{"formula": "monoclinic CrV2Te3Se", "sg": "Cm", "xc": "DFT-r2SCAN", "Cr-site Vzz [×10²¹ V/m²]": -0.32, "(Vxx − Vyy)/Vzz at the Cr site": 0.97, "absolute value of the nuclear quadrupole coupling constant of chromium [MHz]": 1.16, "highest zero-field quadrupole resonance frequency of the Cr nuclei [MHz]": 0.664, "Se-site Vzz [×10²¹ V/m²]": -4.15, "(Vxx − Vyy)/Vzz at the Se site": 0.22}
{"formula": "triclinic KFe2Al3Si2O10(OH)2", "sg": "P1", "xc": "DFT-HSE06", "largest sphere-integrated Fe moment magnitude [μB]": 3.48}
{"formula": "film of OsZr on amorphous Al2O3", "xc": "DFT-r2SCAN", "remark": "a learned potential made the glass; this method failed a lab check: effective work function on HfO₂", "Φm,eff [eV]": 3.587}
{"formula": "trigonal Ba-Ca-Zn-Sn compound BaCaZn2Sn2", "sg": "P-3m1", "xc": "AM05", "remark": "doubtful: it relaxed to a cell whose proportions differ from the given one's by over 8%", "average volume per atom [Å³/atom]": 26.5}
{"formula": "orthorhombic AgC2N3", "sg": "Pnma", "case": "+1.2% isotropic strain within the (100) plane", "xc": "DFT-PBEsol", "average volume per atom [Å³/atom]": 15.2, "experiment": "unstrained AgC2N3 (Pnma): volume 14.53 Å³/atom (diffraction)"}
{"formula": "tetragonal Mg-Mn-Sn compound MgMnSn", "sg": "P4/nmm", "xc": "DFT-r2SCAN", "shear modulus [GPa]": 29.8, "elastic modulus (E) [GPa]": 75.6, "Poisson ratio (ν)": 0.27, "D_calc [g/cm3]": 5.23, "bulk modulus (K) [GPa]": 54.4, "universal anisotropy index A^U": 0.33}
{"formula": "trigonal Ti2C (titanium carbide)", "sg": "P-3m1", "case": "neutral vacant C site, supercell of 27 atoms, under titanium-rich conditions", "xc": "rMS-RPBEl", "remark": "doubtful: it includes the strain energy of another functional's geometry", "formation enthalpy [eV]": 0.54}
{"formula": "Ge7Si9", "sg": "Pm", "case": "Si vacancy, site 1a at 0.13 0 0.12, in the growth that favours it most", "xc": "r²SCAN with HSE06 band edges", "midgap formation energy [eV]": 3.04}
{"formula": "ZrSe1.125S1.875", "sg": "P21/m", "case": "random alloy", "xc": "DFT-HSE06", "theoretical VBM–CBM gap [eV]": 1.68}
{"formula": "monoclinic BeCN2", "sg": "Cc", "case": "(0 1 1) surface plane", "xc": "DFT-r2SCAN", "surface energy [J m⁻²]": 0.70}
{"formula": "tetragonal CsSn2Br5 (cesium tin bromide)", "sg": "I4/mcm", "xc": "r²SCAN+rVV10", "distance between the nearest tin and bromine atoms [angstrom]": 2.75, "distance between the nearest cesium and bromine atoms [angstrom]": 3.66}
{"formula": "Sc4Sn2CN", "sg": "P-3m1", "xc": "DFT-r2SCAN", "Sn-site Vzz [×10²¹ V/m²]": -34.9, "(Vxx − Vyy)/Vzz at the Sn site": 0.00, "C-site Vzz [×10²¹ V/m²]": 0.58, "(Vxx − Vyy)/Vzz at the C site": 0.00, "N-site Vzz [×10²¹ V/m²]": 0.02}
{"formula": "monoclinic C16H12CoO6", "sg": "P21/c", "xc": "r²SCAN+rVV10", "Co-site Vzz [×10²¹ V/m²]": -10.5, "(Vxx − Vyy)/Vzz at the Co site": 0.19, "absolute value of the nuclear quadrupole coupling constant of cobalt [MHz]": 106, "highest zero-field quadrupole resonance frequency of the Co nuclei [MHz]": 22.7}
{"formula": "B67N33 glass (at.%, 3.014 g/cm3)", "xc": "r²SCAN+rVV10", "remark": "a learned potential made the glass", "elastic modulus (E) [GPa]": 542.519, "mean coordination number": 4.403, "average nearest-neighbor bond length [angstrom]": 1.640, "energy of formation [eV atom⁻¹]": -0.457, "calculated pressure [GPa]": 9.884}
{"formula": "rhombohedral Tl2YGaBr6 (thallium yttrium gallium bromide)", "sg": "R3", "xc": "r²SCAN+rVV10", "mean Tl Bader volume [Å3]": 35.1, "mean Y Bader volume [Å3]": 14.7, "mean Ga Bader volume [Å3]": 23.5, "mean Br Bader volume [Å3]": 39.4}
{"formula": "monoclinic FeSi (iron silicide)", "sg": "C2/m", "xc": "DFT-r2SCAN", "formation energy per atom [eV atom⁻¹]": -0.19, "experiment": "FeSi (P213): formation enthalpy -19 kcal/mol (298 K)"}
{"formula": "cubic Ca3Ir4Ge4 (calcium iridium germanide)", "sg": "I-43m", "xc": "linear response in r²SCAN", "e-ph coupling parameter λ from the r²SCAN meta-GGA": 0.75}
{"formula": "tetragonal Mg-Zr-Zn compound Mg2ZrZn", "sg": "P4mm", "xc": "DFT-r2SCAN", "distance between the nearest magnesium and zinc atoms [angstrom]": 2.82, "distance between the nearest zirconium and zinc atoms [angstrom]": 2.87, "dNN(Mg–Mg) [angstrom]": 3.13}
{"formula": "tetragonal CuAgZnGeS4", "sg": "I-4", "xc": "DFT-r2SCAN", "remark": "without LO-TO splitting", "highest phonon wavenumber at q = 0 (without LO–TO splitting) [cm-1]": 366}
{"formula": "cubic Ta-Ni compound TaNi5", "sg": "F-43m", "xc": "DFT-r2SCAN", "remark": "without LO-TO splitting", "highest phonon wavenumber at q = 0 (without LO–TO splitting) [cm-1]": 461}
{"formula": "tetragonal Ba-Pd-Ga compound BaPdGa3", "sg": "I4mm", "xc": "DFT-r2SCAN", "interband imaginary permittivity ε″ at 0.5 eV": 33, "interband imaginary permittivity ε″ at 0.75 eV": 24, "interband imaginary permittivity ε″ at 1 eV": 41, "interband imaginary permittivity ε″ at 1.25 eV": 49, "interband imaginary permittivity ε″ at 1.5 eV": 36, "interband imaginary permittivity ε″ at 2 eV": 13}
{"formula": "monoclinic La-Ag-Al compound La3Ag3Al", "sg": "C2/m", "xc": "DFT-r2SCAN", "total magnetic moment per atom [μB per atom]": 0.11}
{"formula": "monoclinic CrPuO6 (chromium plutonium oxide)", "sg": "C2", "xc": "r²SCAN+rVV10", "m(Pu) [μB]": 1.63}
{"formula": "Heusler FeCo2Ge", "sg": "Fm-3m", "case": "+1.6% uniaxial deformation along [111]", "xc": "DFT-r2SCAN", "softest optical mode frequency at q = 0 (negative if unstable) [cm-1]": 202.4}
{"formula": "1L HfS2 on a 1T-TaS2 electrode", "xc": "r²SCAN+rVV10 with HSE06 band edges", "remark": "this method failed a lab check: a barrier's change between two contacts, against spectra", "electron Schottky barrier [eV]": 0.394, "hole Schottky barrier [eV]": 1.659}
{"formula": "orthorhombic Ba-Ag compound Ba3Ag8", "sg": "Immm", "xc": "DFT-r2SCAN", "dNN(Ag–Ag) [angstrom]": 2.75, "distance between the nearest barium and silver atoms [angstrom]": 3.53}
{"formula": "rhombohedral Ge2S3", "sg": "R-3", "case": "-1% uniaxial deformation along [0001]", "xc": "r²SCAN+rVV10", "softest optical mode frequency at q = 0 (negative if unstable) [cm-1]": 89.94}
{"formula": "monoclinic C6H6Br3N", "sg": "P21/m", "xc": "r²SCAN+rVV10", "remark": "without LO-TO splitting", "highest phonon wavenumber at q = 0 (without LO–TO splitting) [cm-1]": 3214}
{"formula": "trigonal KNpVCl6 (potassium neptunium vanadium chloride)", "sg": "P-31c", "xc": "r²SCAN+U", "m(Np) [μB]": 3.71, "m(V) [μB]": 2.51}
{"formula": "rhombohedral CaNi2(AsO4)2", "sg": "R-3", "xc": "DFT-HSE06", "theoretical smallest valence-to-conduction band separation at the same k-point [eV]": 4.78}
{"formula": "tetragonal LaOF", "case": "Mg incorporated on the La sublattice, optimal growth conditions for forming the defect", "xc": "r²SCAN with HSE06 band edges", "remark": "further charges may be stable", "midgap formation energy [eV]": 0.73}
{"formula": "triclinic C16H13NO", "sg": "P-1", "xc": "r²SCAN+rVV10", "me* at 4° from [1−10] [m_0]": 1.2, "me* at 21° from [101] [m_0]": 5.0, "me* at 8° from [11−1] [m_0]": 17}